At the DFT-PBEsol level, herzenbergite (SnS) (-1% uniaxial strain along [001]) (remark: doubtful: it relaxed to a cell whose proportions differ from the given one's by over 8%) shows a minimum optical phonon frequency ω_min at the Γ point (imaginary modes negative) of 36.25 1/cm, an average lattice thermal conductivity at 300 K of 1.987 W/m·K and a mean κ_lat of the monoisotopic crystal at T = 300 K of 2.014 W/m·K. In experiments on unstrained SnS (Pnma), the thermal conductivity is 1.23 W/(m K) (polycrystal, 295 K, less the electrons' part, laser flash). According to PET-MAD-S 1.6 (machine-learned potential), In4B2As3Sb3 in P3m1 has a minimum optical phonon frequency ω_min at the Γ point (imaginary modes negative) of 22.15 1/cm. At the DFT-PBEsol level, half-Heusler ZrCoAs shows a minimum optical phonon frequency ω_min at the Γ point (imaginary modes negative) of 222.8 1/cm, an orientationally averaged electronic relative permittivity εr,∞ of 18.01, an average lattice thermal conductivity at 300 K of 21.48 W/m·K, a mean κ_lat of the monoisotopic crystal at T = 300 K of 22.11 W/m·K, a long-wavelength refractive index n∞ averaged over polarisation directions of 4.244 and a birefringence n∥ − n⊥ relative to the optic axis of 0.000. According to DFT-PBEsol, CaNiF6 in R-3 (+1.5% uniaxial strain along [1-100]) has a minimum optical phonon frequency ω_min at the Γ point (imaginary modes negative) of 104.8 1/cm, an orientationally averaged electronic relative permittivity εr,∞ of 2.925 and a long-wavelength refractive index n∞ averaged over polarisation directions of 1.710. According to MACE-MPA-0 (machine-learned potential), MoNiGe in Pnma has a minimum optical phonon frequency ω_min at the Γ point (imaginary modes negative) of 81.71 1/cm. According to DFT-PBEsol, YAl3N4 in Pmm2 has a minimum optical phonon frequency ω_min at the Γ point (imaginary modes negative) of 151.9 1/cm, an orientationally averaged electronic relative permittivity εr,∞ of 5.740 and a long-wavelength refractive index n∞ averaged over polarisation directions of 2.396. According to Stillinger-Weber (force field), ZnCd2Se3 in P3m1 (-1% uniaxial strain along [0001]) has a minimum optical phonon frequency ω_min at the Γ point (imaginary modes negative) of 32.14 1/cm. At the SevenNet-0 (machine-learned potential) level, YGaCO in R-3m shows a minimum optical phonon frequency ω_min at the Γ point (imaginary modes negative) of 78.59 1/cm.